{"formula": "tetragonal In2S3", "xc": "DFT-r2SCAN", "static εr": 12.6, "experiment": "static permittivity 13.5 (β, 300 K, n-type)"}
{"formula": "As1 Bi2 Pd3(100) surface", "sg": "Cmc2_1", "xc": "DFT-r2SCAN", "surface energy γ [J m⁻²]": 0.49}
{"formula": "Ge1 Si5 W3", "case": "(110) slab, roughly 9 angstroms thick", "xc": "WC", "density of states N(E) averaged over approximately EF ± 0.2 eV [states/eV per atom]": 0.479}
{"formula": "Ag2 Sr1 Zn2", "sg": "P4/nmm", "xc": "DFT-r2SCAN", "partial DOS of Sr 4d states at EF per eV and Sr atom": 0.67, "partial DOS of Ag 4d states at EF per eV and Ag atom": 0.038, "partial DOS of Zn 3d states at EF per eV and Zn atom": 0.005}
{"formula": "Na1 S1", "sg": "C2/m", "xc": "vdW-DF-cx", "theoretical bandgap energy [eV]": 1.25}
{"formula": "InBi2", "sg": "P6/mmm", "xc": "r2SCAN+rVV10", "remark": "metallic, and in good metals electrons carry most of the heat", "Pugh ratio (K/G)": 6.30, "vl [km s⁻¹]": 2.46, "transverse sound velocity [km s⁻¹]": 0.89, "mean sound velocity vm [km s⁻¹]": 1.01, "Debye temperature [K]": 96, "glass limit of κ_lat [W m⁻¹ K⁻¹]": 0.24}
{"formula": "Ba3 Fe2 Gd1 O9", "sg": "P3m1", "xc": "r2SCAN+U", "magnetic moment per atom [μ_B/atom]": 0.53}
{"formula": "RbLaTe2O8", "sg": "C2/c", "xc": "DFT-r2SCAN", "average net Bader charge per Rb atom [e]": 0.88, "average net Bader charge per La atom [e]": 2.27, "average net Bader charge per Te atom [e]": 3.41, "average net Bader charge per O atom [e]": -1.25}
{"formula": "As1 F6 In1", "sg": "R-3", "case": "V_F center", "xc": "r2SCAN with HSE06 band edges", "remark": "further charges may be stable", "zero-phonon transition energy for electron capture by the q = 0 defect [eV]": 2.96, "reorganization energy for electron capture by the q = 0 defect [eV]": 1.65, "mean phonon energy Eph for capture of an electron by the 0 charge state [meV]": 35, "classical electron capture barrier ΔEb (initial charge 0) [eV]": 0.26, "free-to-bound emission peak (radiative electron capture, initial q = 0) [eV]": 1.31, "PL band width W(300 K) for electron capture by the 0 state [eV]": 0.74}
{"formula": "Ba2 O6 Pa1 V1", "sg": "Fm-3m", "xc": "DFT-r2SCAN", "average atomic basin volume of barium from Bader analysis [Å^3]": 22.6, "average atomic basin volume of protactinium from Bader analysis [Å^3]": 14.9, "average atomic basin volume of vanadium from Bader analysis [Å^3]": 7.9, "average atomic basin volume of oxygen from Bader analysis [Å^3]": 13.4}
{"formula": "AlB2-type CrB2", "xc": "OFR2", "cell volume per atom [Å^3/atom]": 7.7, "experiment": "volume 7.82 Å³/atom (diffraction)"}
{"formula": "CNGS (Ca3Ga3NbSi2O14)", "xc": "DFT-HSE06", "magnetic moment per atom [μ_B/atom]": 0.00}